First-principles data

| Crystal | Space group | Theory | Longitudinal speed of sound in a polycrystal [km/s] | Transverse speed of sound in a polycrystal [km/s] | Elastic Debye temperature [K] | measured |
|---|---|---|---|---|---|---|
| Co₈Ge₄LiZn₃ | #139 | DFT-PBEsol | 5.652 | 2.995 | 443.8 | - |
| PdTe | #216 | DFT-r2SCAN | 3.315 | 0.591 | 67.12 | PdTe (NiAs-type hexagonal, P63/mmc): Debye temperature = 213 K (single crystal, calorimetric, low-temperature specific heat) |
| Cd₄S₃Se₂TeZn₂ | #1 | DFT-PBEsol | 3.986 | 1.918 | 219.0 | - |
| Pd₃Ru₃Si₄Ta₂ | #139 | DFT-PBEsol | 5.370 | 2.362 | 330.9 | - |
| Al2Ga4SbPAs4 | Cm | DFT-PBEsol | 5.113 | 2.938 | 340.6 | - |
| Mo₂NbRu₉ | #164 | DFT-PBEsol | 6.745 | 3.757 | 517.1 | - |